Calculated properties

## FeCoPt$_2$Ni$_3$ (space group P2/m)
MACE-MPA-0 (machine-learned potential) results
cell volume per atom: 12.9 A^3/atom

## Zr$_3$C$_2$ (space group P-3m1), biaxially strained by +0.75% in the (11-20) plane
r2SCAN results
cell volume per atom: 15.9 A^3/atom

## hexagonal Pd$_2$Ge
HSE06 results
cell volume per atom: 14.9 A^3/atom

## Ni0.75Fe0.25TiO3 (space group R-3), random alloy
r2SCAN+U results
cell volume per atom: 10.2 A^3/atom

## In$_6$SbPTe$_4$ (space group C2/m)
HSE06 results
cell volume per atom: 27.8 A^3/atom

## C$_{15}$H$_7$N$_3$S$_2$ (space group P2$_1$/m)
r2SCAN+rVV10 results
cell volume per atom: 12.2 A^3/atom

## KBeMnTe$_3$ (space group Cmcm)
r2SCAN+rVV10 results
cell volume per atom: 27.9 A^3/atom

## BaSrYBiO6 (space group P42/n)
r2SCAN results
cell volume per atom: 15.4 A^3/atom

## YAlSi (space group P-6m2)
r2SCAN results
cell volume per atom: 20.1 A^3/atom
measured: YAlSi (Cmcm): volume 19.57 Å³/atom (diffraction)

## CaNi$_2$Ga$_2$ (space group P4/nmm)
r2SCAN results
cell volume per atom: 16.4 A^3/atom

## ScNi$_5$Ge$_2$ (space group Immm)
r2SCAN results
cell volume per atom: 13.1 A^3/atom

## NaCeO$_2$ (space group I4$_1$/amd)
r2SCAN+U results
cell volume per atom: 15.7 A^3/atom

## Rb$_4$SnPbAs$_4$ (space group I222)
optB88-vdW results
cell volume per atom: 38.2 A^3/atom

## TiPtTe$_4$ (space group P2/m)
r2SCAN+D3(BJ) results
cell volume per atom: 26.8 A^3/atom

## Cs2HfF6 (space group P-3m1)
rev-vdW-DF2 results
cell volume per atom: 19.5 A^3/atom
measured: volume 19.65 Å³/atom (diffraction)

## CsPbI3 (space group R-3c)
PBEsol+D3(BJ) results
cell volume per atom: 44.6 A^3/atom
measured: CsPbI3 (Pnma): volume 44.51 Å³/atom (295 K, diffraction)